Simulation summary

hybrid DFT (HSE06) run on cadmium diarsenide (No. 98), (100)-oriented surface, terminated by half a plane of Cd, with As beneath, from the bulk band edges finished: surface electron affinity = 3.72 eV
DFT (PBEsol) run on Ba₂Ca₇SrZn₂ (No. 107), in the Ba₂SrCa₇Mg₂ lattice finished: lowest optical phonon at the zone centre (negative if imaginary) = 38.50 cm⁻¹
DFT (r2SCAN) run on NOP (No. 24) finished: lattice constant a = 4.441 Å, lattice constant b = 4.770 Å, lattice constant c = 7.015 Å, density = 2.726 g/cm³, mean distance to the nearest neighbour = 1.569 Å, shortest distance from N to its first shell of neighbours = 1.558 Å
HSEsol run on CdSe₄Zn₃ (No. 215) finished: electronic permittivity = 6.20, lowest optical vibration at Γ = 57 cm⁻¹, highest vibration at Γ, with the longitudinal shift = 246 cm⁻¹
r2SCAN+rVV10 with HSE06 band edges run on α-titanium nitride bromide (No. 59), Hᵢ, in the growth environment that most promotes this defect finished: formation energy with Fermi level at valence band top (charge +1) = -0.60 eV, formation energy with Fermi level at valence band top (charge 0) = 0.99 eV
DFT (r2SCAN) run on Ba₃NdO₉Ru₂ (No. 176) finished: shear modulus = 45.0 GPa, Young's modulus = 120 GPa, Poisson ratio = 0.34, density = 6.55 g/cm³, hydrostatic bulk modulus = 123 GPa, universal anisotropy index = 0.20
DFT (r2SCAN) run on CaO₇P₂Zn (No. 14) finished: formation energy = -2.60 eV per atom
DFT (r2SCAN) run on BiClMnS₂ (No. 62) finished: quadrupole coupling size (Mn) = 24.3 MHz, highest NQR line (Mn) = 6.98 MHz, field gradient Vzz (Cl) = -5.94 ×10²¹ V/m², field gradient's asymmetry (Cl) = 0.52, quadrupole coupling size (Cl) = 11.7 MHz, highest NQR line (Cl) = 6.12 MHz
DFT (r2SCAN) run on strontium pyrotantalate (No. 36), (001) biaxial strain, ε = +2% finished: volume = 14.5 Å³ per atom; vs lab value: unstrained Sr2Ta2O7 (Cmc21): volume 13.84 Å³/atom (diffraction)
DFT (PBEsol) run on Ta3Sn (Pm-3n) finished: volume = 18.2 Å³ per atom; vs lab value: volume 18.36 Å³/atom (diffraction)
DFT (r2SCAN) run on SrPd6Ag6 (Immm) finished: width of hyperbolic range = 0.00 eV, mean interband ε2 from 800 to 2500 nm = 35
DFT (r2SCAN) run on CaGe₂IrPd (No. 119) finished: states at the Fermi level = 0.55 per eV per atom
HSE06 with spin–orbit coupling run on junction between SiGe (Ge fraction 0.84375) and Si₀.₈₁₂₅Ge₀.₀₆₂₅Sn₀.₁₂₅ on Si₀.₈₁₂₅Ge₀.₀₆₂₅Sn₀.₁₂₅(110) finished: electron barrier from the first layer into the second = -0.370 eV, hole barrier from the first layer into the second = 0.327 eV, computed first layer's gap = 0.864 eV, computed second layer's gap = 0.820 eV
DFT (r2SCAN) run on Ag5GaAl2 (Pbam) finished: quadrupole coupling size (Al) = 1.32 MHz, highest NQR line (Al) = 0.352 MHz
HSE06 with spin–orbit coupling run on C₄H₆N₁₁NaO₂ (No. 15), p-type transport finished: highest power factor over relaxation time (300 K) = 5.6 ×10¹⁰ W/(m K² s), highest power factor over relaxation time (600 K) = 9.2 ×10¹⁰ W/(m K² s), highest power factor over relaxation time (900 K) = 11 ×10¹⁰ W/(m K² s)
DFT (r2SCAN) run on Fe₂SSe₃ (No. 6), T = 600 K finished: lattice thermal conductivity within one 100 nm grain (a) = 7.0 W/(m K), lattice thermal conductivity within one 100 nm grain (b) = 10 W/(m K), lattice thermal conductivity within one 100 nm grain (c) = 7.0 W/(m K)
r2SCAN with spin–orbit coupling run on Th2Se5 (Pbcn) finished: valence spin splitting = 0.00 meV, valence spin splitting coefficient α = 0.00 eV Å, conduction spin splitting = 0.00 meV, conduction spin splitting coefficient α = 0.00 eV Å
DFT (r2SCAN) run on CoW (No. 194) finished: density = 15.59 g/cm³, energy above competing phases = 137 meV/atom, cohesive energy = 6.21 eV/atom, states at Fermi level = 0.53 per eV per atom
AM05 run on zinc-blende InP (F-43m) finished: isotropic shear modulus = 33.3 GPa, isotropic Young's modulus = 85.2 GPa, isotropic Poisson's ratio = 0.281, elastic constant C11 = 93.8 GPa, elastic constant C12 = 50.5 GPa, elastic constant C13 = 50.5 GPa; vs lab value: shear modulus 36.5 GPa (zincblende, isotropic polycrystal average), Young's modulus 93.8 GPa (zincblende, isotropic polycrystal average), Poisson's ratio 0.36, C11 102.2 GPa (zinc blende, 300 K), C12 56.1 GPa
r2SCAN+rVV10 run on HgGeS (Pmmn) finished: electrons per atom (filled shells, Hg 5d) = 10, band centre from the Fermi level (filled shells, Hg 5d) = -6.97 eV, electrons per atom (filled shells, Ge 4s) = 1.8, band centre from the Fermi level (filled shells, Ge 4s) = -7.56 eV, electrons per atom (filled shells, Ge 4p) = 2.1, electrons per atom (filled shells, S 3p) = 4.5
r2SCAN+U run on MnO₆Pt₃ (No. 65), T = 300 K finished: lattice thermal conductivity within one 100 nm grain (a) = 12 W/(m K), lattice thermal conductivity within one 100 nm grain (b) = 10 W/(m K), lattice thermal conductivity within one 100 nm grain (c) = 20 W/(m K)
hybrid DFT (HSE06) run on NiSb₂Sn (No. 156), (11-20)-oriented surface, film thickness 4.1 Å finished: density of states within about 0.2 eV of the Fermi level = 0.449 states/eV per atom
DFT (r2SCAN) run on AgInPt₂ (No. 123) finished: field gradient Vzz (Ag) = -7.02 ×10²¹ V/m², field gradient's asymmetry (Ag) = 0.00, field gradient Vzz (In) = -3.87 ×10²¹ V/m², field gradient's asymmetry (In) = 0.00, quadrupole coupling size (In) = 72.3 MHz, highest NQR line (In) = 12.0 MHz
r2SCAN+D4 run on Ge₅Te₆ (No. 12) finished: shear modulus = 17 GPa, Young's modulus = 46 GPa